DFT-r2SCAN gives lanthanum magnesium zinc sulfide (La2MgZnS5) (space group Cmc2_1) a bulk modulus of 76 GPa.
DFT-PBEsol gives magnesium platinum gold antimonide (Mg2PtAuSb2) (space group P-4m2) a bulk modulus of 92 GPa.
DFT-r2SCAN predicts that Li2B2Se5 (space group C2/c) has a bulk modulus of 46 GPa.
r2SCAN+rVV10 predicts that cobalt telluride (CoTe) (space group P6_3/mmc) has a bulk modulus of 86 GPa.
DFT-r2SCAN gives SrMg2Ni2 intermetallic (space group I4/mmm) a bulk modulus of 56 GPa.
DFT-r2SCAN gives ruthenium oxide (Ru2O5) (space group Pnma) a bulk modulus of 175 GPa.
MACE-MPA-0 (machine-learned potential) gives scandium hafnium oxide (Sc2HfO2) (space group Immm) a bulk modulus of 158 GPa.
DFT-r2SCAN predicts that ZrAsO4 (space group Cm) has a bulk modulus of 71 GPa.
DFT-r2SCAN gives KNaSb2O6 (space group R-3) a bulk modulus of 88 GPa.
r2SCAN+rVV10 gives Sn5TeS4 (space group C2/m) a bulk modulus of 50 GPa.
r2SCAN+U gives Ba4Mn3ScO12 (space group R-3m) a bulk modulus of 125 GPa.
DFT-r2SCAN gives La2NiRh intermetallic (space group Amm2) a bulk modulus of 69 GPa.
DFT-r2SCAN gives zirconium molybdenum nickel silicide (Zr18Mo8NiSi) (space group P-6m2) a bulk modulus of 132 GPa.
DFT-r2SCAN gives GaMgBaNaSe2S2 (space group P-4) a bulk modulus of 39 GPa.
DFT-PBEsol gives B2 CoAl (space group Pm-3m) a bulk modulus of 194 GPa. Experimentally, it has a bulk modulus of 162 GPa.
r2SCAN+rVV10 predicts that ErCsSiS4 (space group P2_12_12_1) has a bulk modulus of 30 GPa.
r2SCAN+rVV10 gives indium tin telluride (InSn3Te4) (space group P4/mmm) a bulk modulus of 47 GPa.
DFT-r2SCAN predicts that MgTiPdIn intermetallic (space group P4mm) has a bulk modulus of 86 GPa.
r2SCAN+U predicts that lanthanum yttrium chromium oxide (LaY3Cr4O12) (space group Pm) has a bulk modulus of 201 GPa.
DFT-PBEsol predicts that ordered Hf1.5Ti0.5Rh (space group P4mm) has a bulk modulus of 163 GPa.
r2SCAN+rVV10 predicts that C20H20N6O8Zn (space group P-1) has a bulk modulus of 30 GPa.
rVV10 predicts that CdCaAsCl (space group R-3m) has a bulk modulus of 41 GPa.
DFT-r2SCAN gives yttrium rhodium zinc germanide (Y2Rh5ZnGe2) (space group P4/mbm) a bulk modulus of 154 GPa.